Crystal, Space group, Case, observed, Functional, Atomic volume [Å3/atom]
ReRbCl6, #148, +0.5% biaxial strain in the (10-10) plane, -, SevenNet-0 (machine-learned potential), 30.4
Rh6CrMo, #187, -, -, r2SCAN+rVV10, 13.7
AlNiRuMn, #216, +0.75% uniaxial strain along [001], -, DFT-HSE06, 13.0
CuMgRbSe2, #67, -, -, MS-B86bl, 29.0
Ti2SnCaO6, #38, -, -, WC, 12.5
GaCr2W, #123, -, -, DFT-r2SCAN, 13.7
HfCu2CaS4, #23, at 3 GPa, -, DFT-PBEsol, 18.5
RuSe2, #136, -, RuSe2 (Pa-3): volume = 17.42 Å³/atom (diffraction), revTPSS, 20.1